Calculated properties

orthorhombic LiBaAcO$_3$ (space group Cmcm, no. 63) by DFT-r2SCAN => conduction-band density-of-states effective mass 0.65 m_e, conduction-band effective DOS at 300 K 1.3e+19 cm⁻³, splitting between the lowest and second-lowest conduction bands 0.67 eV, hole effective mass m$_h$* 2.7 m_e, hole DOS effective mass 6.5 m_e, effective density of states in the valence band at 300 K 4.1e+20 cm⁻³
orthorhombic ZrNbCoNiSi$_2$ (space group Pmn2$_1$, no. 31) by DFT-r2SCAN => ρ$_{calc}$ 7.09 g/cm^3, energy relative to competing phases 23 meV atom⁻¹, cohesive energy (E$_{coh}$) 5.93 eV per atom, density of states at the Fermi energy 0.18 per eV per atom
orthorhombic SnSeS (space group Pmn2$_1$, no. 31) by r2SCAN+rVV10 => calculated bandgap energy 0.95 eV; vs measured: SnSeS (alloy, P-3m1): band gap = 1.59 eV (nanostructure, diffuse reflectance)
Ba3PN (space group P63/mmc) by r2SCAN+rVV10 => conduction-band density-of-states effective mass 0.74 m_e, conduction-band effective DOS at 300 K 1.6e+19 cm⁻³, splitting between the lowest and second-lowest conduction bands 0.00 eV, hole effective mass m$_h$* 0.40 m_e, hole DOS effective mass 0.40 m_e, effective density of states in the valence band at 300 K 6.4e+18 cm⁻³
trigonal CsRb$_3$Zn$_2$H$_8$ (space group P-3m1, no. 164) by DFT-r2SCAN => main component V$_{zz}$ of the EFG tensor at Cs -13.6 ×10²¹ V/m², EFG asymmetry (Cs) 0.00, magnitude of C$_Q$(Cs) 1.13 MHz, highest Cs NQR frequency 0.241 MHz, main component V$_{zz}$ of the EFG tensor at Zn 0.049 ×10²¹ V/m², EFG asymmetry (Zn) 0.00
orthorhombic NbCoRuRh (space group Pmmm, no. 47) by DFT-r2SCAN => E$_f$ -0.26 eV per atom
Fm-3m Al (100)/P4/mmm SrNb$_4$O$_6$ (001) interface, fit 2 by r2SCAN+rVV10 => W$_{sep}$ 1.40 J/m2, smallest cross-interface atomic separation 1.93 Å, ΔΦ (Al relative to SrNb$_4$O$_6$) 1.56 eV
rhombohedral Rb$_2$TlSbF$_6$ (space group R3, no. 146) by DFT-HSE06 => calculated bandgap energy 4.98 eV